TiRuCuSn (No. 119) by LDA (VWN) → DOS within ~0.2 eV of EF 1.012 states/eV per atom, Fermi-surface average of vF 1.743 10⁵ m/s
CaPt2AlSn (P4/nmm) by MS-B86bl → DOS within ~0.2 eV of EF 0.562 states/eV per atom
Pd₂TeSe₆(0001) surface (No. 162), 9.7 Å slab by MVS → DOS within ~0.2 eV of EF 0.422 states/eV per atom
PtIn2 (Fm-3m) by HSE03+SOC → DOS within ~0.2 eV of EF 0.348 states/eV per atom, Fermi-surface average of vF 12.15 10⁵ m/s
Cu5ZnAl2 (Cmmm) by PBEsol → DOS within ~0.2 eV of EF 0.208 states/eV per atom
Fe4HfSi3 (P4/mmm), -3% biaxial strain in the (001) plane by SCAN (remark: doubtful: the average over energy may be far from the value at the Fermi level itself, and can even change the other way) → DOS within ~0.2 eV of EF 0.280 states/eV per atom
CV₂ (No. 164), -2% isotropic strain within the (112̄0) plane by r2SCAN (remark: doubtful: the average over energy may be far from the value at the Fermi level itself, and can even change the other way) → DOS within ~0.2 eV of EF 0.410 states/eV per atom
Hf₂ZrVN₂ (No. 6) by PBEsol → DOS within ~0.2 eV of EF 0.478 states/eV per atom, G_VRH 106.2 GPa, isotropic Young's modulus in the Voigt–Reuss–Hill (VRH) scheme 271.5 GPa, direction-averaged Drude plasma frequency 3.049 eV, mean ρ0 × λ over crystal directions 18.71 10⁻¹⁶ Ω m², Poisson's ratio (Hill) 0.279
Rb₂Sc₂Bi₂S (No. 139) by OFR2 → DOS within ~0.2 eV of EF 0.214 states/eV per atom
D019 Fe₃Sn by AM05 → DOS within ~0.2 eV of EF 0.656 states/eV per atom, spin polarization ratio near the Fermi energy -9.73 %, highest spin magnetic moment among all atomic sites 2.364 Bohr magnetons [expt.: ordered moment 2.27 μB (single crystal, for Fe, 2 K, SQUID saturation magnetisation per Fe)]
TaNbSn₄ (No. 97) by r2SCAN+SOC → DOS within ~0.2 eV of EF 0.552 states/eV per atom
TaWMoAs₃ (No. 146), constrained to the TaWMoP₃ lattice by HISS+SOC → DOS within ~0.2 eV of EF 0.369 states/eV per atom